Within HSE06, Cu2S (P43212) is found to have an ion-clamped dielectric constant of 8.97, a refractive index n of 2.99, a birefringence Δn of 0.074, a normal-incidence reflectance below the band gap of 0.249 and an electronic polarizability αe of 7.57 Å³ per formula unit. Zn substituting for Ge in Sc4Ir7Ge6 (Im-3m) (1 in 12) was studied in r²SCAN, where its density of states N(E) averaged over approximately EF ± 0.4 eV equals 0.404 states/eV per atom. Within HSE06+D3, trigonal MgAl2GeO6 (P-3m1) (-2.4% isotropic strain within the (0001) plane) is found to have a mean atomic volume of 10.2 A^3/atom. PtVSbS6 (P21/m) was studied in r²SCAN+rVV10, where its ρ_calc equals 5.07 g/cm³, its energy above the convex hull of competing phases equals 17 meV/atom and its cohesive energy Ec equals 4.17 eV per atom. Within AM05+SOC, cubic NiCu4Sn (F-43m) is found to have a density of states N(E) averaged over approximately EF ± 0.2 eV of 0.585 states/eV per atom. In experiments on unstrained Fe3C (cementite, Pnma), the magnetic anisotropy constant is 0.334 MJ/m³ (magnetocrystalline anisotropy energy). Within PBEsol, epsilon carbide (Fe3C) (-0.75% isotropic strain within the (0001) plane) is found to have a density of states N(E) averaged over approximately EF ± 0.2 eV of 0.840 states/eV per atom, a spin polarization around the Fermi energy of -29.73 %, a largest atomic spin magnetic moment of 1.820 μB, a MAE (positive for easy axis) of 0.042 meV/atom, a magnetocrystalline anisotropy energy per unit volume (positive values favor an easy axis) of 0.695 MJ/m³ and an orbital magnetic moment of the most magnetic element of 0.043 μB. Within r²SCAN, MAB phase Mn2AlB2 (calculated at 300 K) is found to have a cubic anharmonic force as a percentage of the harmonic force at classical thermal displacements of 14, a 100 × τ_4ph⁻¹/τ_total⁻¹ for heat-carrying modes of 4 and a tunnelling contribution as a percentage of thermal conductivity of 0.00. In the lab, ZnGa2GeN4 (alloy, P63mc) shows a band gap of 3.02 eV. tetragonal ZnGa2GeN4 (I-4) was studied in DD-r²SCANH with spin-orbit coupling, where its theoretical energy gap equals 3.29 eV. Within r²SCAN+rVV10, monoclinic AuCrTe4 (P2/m) is found to have a stiffness coefficient c11 of 56.5 GPa, a stiffness coefficient c12 of 25.3 GPa, a stiffness coefficient c13 of 15.8 GPa, a stiffness coefficient c22 of 114 GPa, a stiffness coefficient c23 of 24.7 GPa and a stiffness coefficient c33 of 57.3 GPa. orthorhombic Fe2TeO6 (Pbcn) was studied in r²SCAN+U, where its ρ_calc equals 5.82 g/cm³. Within HSE06, an O vacancy adjacent to a H interstitial (V_O–H_i) in cubic Y2O3 is found to have a total magnetization for charge state q = +3 of 0 μB, a total magnetization for charge state q = -1 of 0 μB and a total magnetization for charge state q = -2 of 1 μB. Within r²SCAN, Ti4W5 (I4/mmm) (+1.2% uniaxial strain along [100]) is found to have a length of lattice vector c of 3.152 Å, a ρ_calc of 12.65 g/cm³, an average distance from each atom to its closest neighbor of 2.712 Å, a min. W–1NN distance of 2.701 Å, a longest W bond length in the first coordination shell of 3.152 Å and a mean transverse normal strain of -0.385 %. Within r²SCAN, Na2Tl2OsO6 (C2/m) is found to have an energy offset between the first and second valence bands of 1.30 eV. monoclinic Ca3P14 (P2_1/c) was studied in r²SCAN, where its energy offset between the first and second valence bands equals 0.18 eV. ScAuSb2 (Cm) was studied in r²SCAN, where its stiffness coefficient c46 equals -6.2 GPa. monoclinic Hf4PSe5 (C2/m) was studied in r²SCAN, where its formation enthalpy equals -1.47 eV per atom. tetragonal Mg2HgCdS4 (P-42m) was studied in r²SCAN, where its total magnetic moment per atom equals 0.00 Bohr magnetons per atom. Within EV93, trigonal RbMnVF6 (P312) (fixed KMnVF6 cell) is found to have a largest atomic spin magnetic moment of 4.564 μB. rhombohedral Ti2NiRhSb2 (R3m) was studied in r²SCAN, where its mean atomic volume equals 18.2 A^3/atom. Within r²SCAN+U, monoclinic Rb2Cu3CrF12 (C2/m) is found to have a Vzz(Rb) of 0.29 ×10²¹ V/m², an asymmetry parameter of the electric field gradient at Rb of 0.54, a Rb NQCC (absolute value) of 0.948 MHz, a highest Rb NQR frequency of 0.496 MHz, a Vzz(Cr) of 10.7 ×10²¹ V/m² and an asymmetry parameter of the electric field gradient at Cr of 0.03. cubic Pd3Sn7 (Im-3m) was studied in PBEsol, where its mean atomic volume equals 22.1 A^3/atom. Within r²SCAN, Ba3Zn2Si2 (C2/m) is found to have a mean Bader charge on barium atoms of 1.15 e, a mean Bader charge on zinc atoms of -0.50 e and a mean Bader charge on silicon atoms of -1.23 e. tetragonal La2Ni3Zn5 (P-4m2) was studied in r²SCAN, where its Vzz(La) equals -2.02 ×10²¹ V/m², its asymmetry parameter of the electric field gradient at La equals 0.21, its La NQCC (absolute value) equals 10.0 MHz and its highest La NQR frequency equals 2.14 MHz. Within r²SCAN, tetragonal PrPt2B2C (I4/mmm) is found to have an average interband dielectric loss factor ε″ over the 800–2500 nm band of 10.